{"compound": "rock-salt HfC", "space_group": "Fm-3m", "method": "r2SCAN", "formation energy [eV/atom]": -1.14, "experiment": "formation enthalpy -209.7 kJ/mol (fcc)"}
{"compound": "Li2InAs", "space_group": "Fm-3m", "method": "r2SCAN+rVV10", "formation energy [eV/atom]": -0.43}
{"compound": "gold(I) iodide (AuI)", "space_group": "P42/ncm", "method": "r2SCAN+rVV10", "formation energy [eV/atom]": -0.03, "experiment": "formation enthalpy 0 eV/atom (298 K)"}
{"compound": "YIrAl", "space_group": "Pnma", "method": "r2SCAN", "formation energy [eV/atom]": -1.01}
{"compound": "chromium tetrafluoride (CrF4)", "space_group": "C2/c", "method": "r2SCAN+rVV10", "formation energy [eV/atom]": -2.70, "experiment": "CrF4 (phase not stated): formation enthalpy -1248 kJ/mol"}
{"compound": "Na2Tl2OBr2", "space_group": "I4/mmm", "method": "rev-vdW-DF2", "formation energy [eV/atom]": -1.15}
{"compound": "lithium hexafluoroaurate (LiAuF6)", "space_group": "R-3c", "method": "r2SCAN", "formation energy [eV/atom]": -1.61}
{"compound": "HgIn", "space_group": "R-3m", "method": "r2SCAN", "formation energy [eV/atom]": -0.02}
{"compound": "TaTiAl2", "space_group": "P4/mmm", "system": "1 + 1 superlattice", "method": "PBEsol", "formation energy [eV/atom]": -0.32}
{"compound": "Co2GaAl", "space_group": "Fm-3m", "method": "r2SCAN", "formation energy [eV/atom]": -0.36}
{"compound": "rock-salt ZrN", "space_group": "Fm-3m", "method": "PET-OMat-S (machine-learned potential)", "formation energy [eV/atom]": -1.82, "experiment": "formation enthalpy -365.5 kJ/mol (B1)"}
{"compound": "Hf2AuBe2", "space_group": "I4/mmm", "method": "r2SCAN", "formation energy [eV/atom]": 0.12}
{"compound": "sodium zinc fluoride (NaZnF3)", "space_group": "Pm-3m", "method": "PBEsol", "formation energy [eV/atom]": -2.43, "experiment": "NaZnF3 (Pnma): formation enthalpy -1344 kJ/mol (powder, 298 K, solution calorimetry in nitric acid)"}
{"compound": "strontium cyanamide (SrCN2)", "space_group": "I4/mcm", "method": "r2SCAN", "formation energy [eV/atom]": -0.95, "experiment": "SrCN2 (phase not stated): formation enthalpy -72.5 kcal/mol (298 K)"}
{"compound": "magnesium silicide (Mg2Si)", "space_group": "I4/mmm", "method": "PBE", "formation energy [eV/atom]": 0.08, "experiment": "Mg2Si (cubic, Fm-3m): formation enthalpy -63.59 kJ/mol"}
{"compound": "CaClF3", "space_group": "Amm2", "method": "r2SCAN", "formation energy [eV/atom]": -2.61}
{"compound": "As2TeSe2", "space_group": "P1", "method": "r2SCAN+D4", "formation energy [eV/atom]": -0.04}
{"compound": "GdNi2Sn2", "space_group": "P4/nmm", "method": "r2SCAN", "formation energy [eV/atom]": -0.50}
{"compound": "CoAlO3", "space_group": "R3c", "method": "r2SCAN+U", "formation energy [eV/atom]": -2.29}
{"compound": "MnNi5", "space_group": "P2/m", "method": "r2SCAN", "formation energy [eV/atom]": -0.06}
{"compound": "cubic niobium-tin", "method": "PBEsol", "formation energy [eV/atom]": -0.21, "experiment": "NbSn0.3333 (alloy, Pm-3n): formation enthalpy -21.59 kJ/mol (298 K, Knudsen effusion mass spectrometry at high temperature)"}
{"compound": "Mg3ZnSe4", "space_group": "P-43m", "method": "PBEsol", "formation energy [eV/atom]": -1.07}
{"compound": "AgBiSeCl2", "space_group": "Cmcm", "method": "r2SCAN+rVV10", "formation energy [eV/atom]": -0.77}
{"compound": "Zn(OH)F", "space_group": "Pmn21", "method": "r2SCAN", "formation energy [eV/atom]": -1.81}